* Li₃NbS₂Se₂ (No. 35), ε_biax = +1.6% in the (100) plane, all other strains zero: r²SCANh calculated E_g^dir 3.738 eV
* BeCd₂Te₃ (No. 9): WC calculated E_g^dir 1.353 eV
* SrTe2 (C2/c): B3PW91 calculated E_g^dir 1.303 eV
* monoclinic tungsten(VI) oxide (No. 14), ε_biax = +1.5% in the (010) plane, all other strains zero: DD-RSH-CAM+SOC calculated E_g^dir 3.198 eV [measured: unstrained WO3 (P21/c): smallest direct gap 3.5 eV (direct optical gap, photoelectrochemical)]
* ZnO (R3m): hybrid DFT (HSE06) calculated E_g^dir 2.452 eV [measured: ZnO (wurtzite, P63mc): band gap 3.38 eV]
* CaAg₂S₂ (No. 164), under an applied pressure of 10 GPa: DFT (LDA) calculated E_g^dir 0.804 eV
* MgZnS2 (I-42d): hybrid DFT (HSE06) calculated E_g^dir 3.943 eV
* ZrSiC₂ (No. 186), ε_biax = -1.5% in the (0001) plane: M11 calculated E_g^dir 5.863 eV